First-principles data

We ran r2SCAN+rVV10 on MgZn2Te3 (Cc) and found that its bulk modulus is 47 GPa.

When rock-salt ZrN (Fm-3m) (spin-orbit: if heavy) is calculated with anisotropic Eliashberg theory in r2SCAN, the superconducting temperature by anisotropic Eliashberg theory in r2SCAN, with any correction for spin-orbit coupling is 14.3 K.

We ran r2SCAN+rVV10 on ε-GaSe(0001) with a CuAu3(111) overlayer and found that its shortest distance across is 2.77 Å and its interface dipole is 0.90 eV.

When YRhIn2 (Cmcm) is calculated with r2SCAN, the plasma frequency is 4.38 eV, the rms Fermi velocity is 5.38 ×10⁵ m/s, the resistivity times mean free path is 14.6 ×10⁻¹⁶ Ω m², the lowest plasma frequency is 4.12 eV, the highest plasma frequency is 4.72 eV and the resistivity times mean free path along best axis is 12.2 ×10⁻¹⁶ Ω m².

We ran r2SCAN on BaZrTeO6 (P-31c) and found that its rms displacement along one axis at 298 K (Ba) is 0.103 Å, its rms displacement along one axis at 298 K (Zr) is 0.087 Å, its rms displacement along one axis at 298 K (Te) is 0.075 Å and its rms displacement along one axis at 298 K (O) is 0.102 Å.

We ran r2SCAN+U on Ca3CoIrO6 (C2/c) and found that its net moment is 0.0 μB/atom.

When the Ti3V2Sn3 (10-10) surface (P6_3/mcm) is calculated with r2SCAN, the surface energy is 1.6 J/m2.

We ran r2SCAN on Ag3Zn2Ga3 (P-1) and found that its elastic constant (C24) is -19.5 GPa, its elastic constant (C25) is -5.2 GPa, its elastic constant (C26) is 18.1 GPa, its elastic constant (C34) is -15.5 GPa, its elastic constant (C35) is 16.2 GPa and its elastic constant (C36) is 1.0 GPa.

We ran r2SCAN on Fe5Ga (C2/m) and found that its elastic constant (C11) is 336 GPa, its elastic constant (C12) is 53.0 GPa, its elastic constant (C13) is 108 GPa, its elastic constant (C22) is 315 GPa, its elastic constant (C23) is 120 GPa and its elastic constant (C33) is 254 GPa.

When antimonselite (Sb2Se3) (-2% (010) biaxial strain) is calculated with r2SCAN+D3(BJ), the lowest optical phonon at the zone centre (negative if imaginary) is 19.17 cm⁻¹.

We ran HSE06 on Be2Nb2O7 (C2/c) and found that its theoretical least direct gap is 4.50 eV, its theoretical band gap with spin-orbit coupling is 4.31 eV, its density is 4.31 g/cm³ and its energy above competing phases is 173 meV/atom.

When FeSi-type RuSi (P213) (-2% biaxial strain in the (111) plane) is calculated with PBEsol, the theoretical band gap is 0.2 eV. In experiments on unstrained RuSi (P213), the band gap is 0.31 eV (activated resistivity).

When Ca2Pt3Sn5 (Cmc2_1) is calculated with r2SCAN, the theoretical band gap with spin-orbit coupling is 0.00 eV.

We ran HSE06 on zinc-blende GaSb (-1.6% (001) biaxial strain) and found that its theoretical smallest direct gap is 0.704 eV. Experimentally, unstrained GaSb (zincblende, F-43m) has a band gap of 0.81 eV (4 K).

When Ca3Au2Zn2As4 (P-3m1) is calculated with r2SCAN, the states at the Fermi level per eV per atom of its element (Ca 3d) is 0.016, the states at the Fermi level per eV per atom of its element (Au 5d) is 0.018, the states at the Fermi level per eV per atom of its element (Zn 3d) is 0.00, the states at the Fermi level per eV per atom of its element (As 4s) is 0.004 and the states at the Fermi level per eV per atom of its element (As 4p) is 0.031.

When Sc2MnB6 (Pbam) is calculated with r2SCAN, the largest atomic moment is 1.63 μB, the magnetisation is 0.00 T, the size of the spin polarisation at Fermi level is 0.00 % and the lead of parallel spins over the best other order is -52 meV per magnetic atom.

When NaMnO2 (Pmmn) (for T = 300 K) is calculated with r2SCAN+U, the lattice thermal conductivity is 12 W/(m K), the isotopically pure lattice thermal conductivity is 12 W/(m K), the lattice thermal conductivity in 100 nm grains is 8.8 W/(m K), the lattice thermal diffusivity is 4.0 mm²/s, the isochoric heat capacity is 3.04 MJ/(m³ K) and the heat capacity weighted anharmonic linewidth percent of frequency is 2.4.

We ran r2SCAN on Ca2Zn2In (C2/m) and found that its permittivity at 633 nm (ε1) is -8.7 and its permittivity at 633 nm (ε2) is 14.

We ran LDA on PdV2S6 (C2/m) and found that its density of states within about 0.2 eV of the Fermi level is 0.680 states/eV per atom.

We ran AM05 on PdInF6 (P-1) (uniaxial strain ε = -1.2% along [100]) and found that its theoretical band gap is 0.0 eV.

When the UReB4 (010) surface (Cmmm) (4.6 Å thick layer) is calculated with HSE06 (remark: doubtful: it includes the strain energy of another functional's geometry), the surface energy is 3.0 J/m2.

We ran r2SCAN on HfZrCo2Zn (Imm2) and found that its field gradient Vzz (Zn) is 8.30 ×10²¹ V/m², its field gradient's asymmetry (Zn) is 0.74, its quadrupole coupling size (Zn) is 24.5 MHz and its highest NQR line (Zn) is 6.77 MHz.

When Zn3In3Ga8 (Immm) is calculated with r2SCAN, the colour CIELAB (L*) is 95, the colour CIELAB (a*) is 0.00, the colour CIELAB (b*) is 0.00 and the colour CIELAB (C*) is 0.00.

We ran r2SCAN on Rb2GdF6 (P-62m) and found that its resistivity times mean free path along worst axis is 204 ×10⁻¹⁶ Ω m² and its spin polarisation of current is -100 %.